Calculated properties

compound	symmetry	case	experiment	method	result
Nb2MnFe3	P63/mmc	-	-	DFT (r2SCAN)	CIELAB lightness L* 82; CIELAB red-green coordinate a* 0.00; b* 4; C*$_{ab}$ 4
Rb4OSe	P4/mmm	-	-	DFT (LDA)	volume 31 Å3/atom
tetragonal Ta-Ga compound Ta$_{2}$Ga$_{5}$	P4/mbm	-	-	DFT (r2SCAN)	average net Bader charge per Ta atom 0.72 e; average net Bader charge per Ga atom -0.29 e
tetragonal AgMg$_{2}$BO$_{4}$	I$\bar{4}$2m	-	-	PET-OMat-S (machine-learned potential)	volume 11 Å3/atom
triclinic GeV$_{2}$O$_{6}$	P$\bar{1}$	-	-	r2SCAN+U	E$_{f}$ -2.2 eV per atom
monoclinic Tl$_{2}$CrS$_{3}$ (thallium chromium sulfide)	C2/c	-	-	r2SCAN+rVV10	computed direct band gap 0.38 eV; computed band gap in the presence of spin-orbit coupling 0.31 eV
monoclinic Mg$_{5}$Se$_{3}$S$_{2}$	C2	-	-	r2SCAN+rVV10	volume 25 Å3/atom
Ti8PtCu3	P4/mmm	-	-	DFT (r2SCAN)	interband contribution to ε$_{2}$ at 3 eV 12; interband contribution to ε$_{2}$ at 5 eV 7.5
tetragonal EuZn$_{2}$Ge$_{2}$ (europium zinc germanide)	I4/mmm	-	saturation moment per atom = 1.32 μB (powder, in a saturating field, 2 K, magnetization at 5.5 T)	DFT (r2SCAN)	μ$_{0M}$ 0.83 T; spin polarization at the Fermi level 47 %
trigonal Pb$_{2}$Ge$_{7}$Si$_{3}$	P3m1	-	-	PET-OMat-S (machine-learned potential)	volume 26 Å3/atom
monoclinic C$_{12}$H$_{10}$Cl$_{2}$Cu$_{2}$N$_{2}$	P2$_{1}$/c	-	-	r2SCAN+rVV10	electron effective mass 8.70 mₑ
rhombohedral In$_{2}$Au$_{3}$Sb$_{5}$ (indium gold antimonide)	R3m	on the lattice of In2Ga3Sb5	-	DFT (LDA)	near-Fermi-level density of states (DOS, window half-width ≈ 0.2 eV) 0.611 states/eV per atom
tetragonal Tl$_{2}$VSCl$_{5}$	I4mm	-	-	DFT (PBEsol)	E$_{f}$ -1.0 eV per atom
monoclinic MgZnCd$_{5}$Te$_{7}$ (magnesium zinc cadmium telluride)	Cm	at 4 GPa	-	PET-OMAD-S (machine-learned potential)	volume 31 Å3/atom
BaPbSnBr6	P42nm	-	-	r2SCAN+rVV10	E above hull 92 meV atom⁻¹; cohesive energy (E$_{coh}$) 3.35 eV per atom; crystal density 4.41 g/cm^3; E$_{form}$ (SOC) -1.352 eV per atom
triclinic Ca$_{2}$MgFe(CO$_{3}$)$_{4}$	P$\bar{1}$	at 600 K	-	r2SCAN+U	50% thermal conductivity accumulation frequency 76 cm^-1; 90% thermal conductivity accumulation frequency 222 cm^-1
monoclinic Hf-Cu-Bi compound Hf$_{3}$CuBi	C2/m	-	-	DFT (r2SCAN)	orbital-resolved DOS at E$_{F}$ for Hf 5d (eV⁻¹ per Hf atom) 1.01; orbital-resolved DOS at E$_{F}$ for Cu 3d (eV⁻¹ per Cu atom) 0.18; orbital-resolved DOS at E$_{F}$ for Bi 6s (eV⁻¹ per Bi atom) 0.011; orbital-resolved DOS at E$_{F}$ for Bi 6p (eV⁻¹ per Bi atom) 0.14
tetragonal BaSrTi$_{2}$O$_{6}$ (barium strontium titanium oxide)	I4mm	(110) surface plane, on: anion	-	DFT (r2SCAN)	adsorption energy E$_{ads}$ of CH$_{3}$ on a surface anion 1.52 eV
VFeAs2	Pmn21	-	-	DFT (r2SCAN)	intraband plasma frequency 1.37 eV; rms electron group velocity at E$_{F}$ 2.09 ×10⁵ m/s; product of resistivity and mean free path 60.3 ×10⁻¹⁶ Ω m²; lowest plasma frequency ω$_{p}$ 1.25 eV; largest principal plasma frequency 1.49 eV; ρ × λ (best axis) 51.7 ×10⁻¹⁶ Ω m²
alpha-BiNbO$_{4}$	-	-	band gap = 3.08 eV (powder, diffuse reflectance)	GW (G0W0 from r2SCAN)	computed bandgap energy 4.5 eV
monoclinic MgLi$_{2}$SnSe$_{3}$Te	Cm	-	-	DFT (r2SCAN)	electron effective mass 0.27 mₑ
tetragonal SrIrBN	P4/nmm	-	-	DFT (r2SCAN)	electronic density of states at the Fermi level N(E$_{F}$) 0.38 per eV per atom
monoclinic KCrV$_{2}$O$_{7}$ (potassium chromium vanadium oxide)	P2/c	-	-	r2SCAN+U	Pugh's ratio B/G 1.67; longitudinal elastic wave velocity (v$_{l}$) 5.83 km/s; sound velocity v$_{T}$ (shear mode) 3.36 km/s; v$_{m}$ 3.73 km/s; Debye temperature T$_{D}$ 485 K; κ$_{L}$,min 1.3 W/m-K
tetragonal Cu$_{2}$MgSiS$_{4}$	I$\bar{4}$2m	-	-	DFT (r2SCAN)	dimensionless Fröhlich coupling strength for electrons 0.400; electron polaron binding energy E$_{p}$ 19 meV; electron-polaron mass m$_{pol}$ 0.30 mₑ; hole polaron coupling constant (Froehlich alpha) 0.781; stabilisation energy of the hole polaron 37 meV; hole polaron effective mass 1.3 mₑ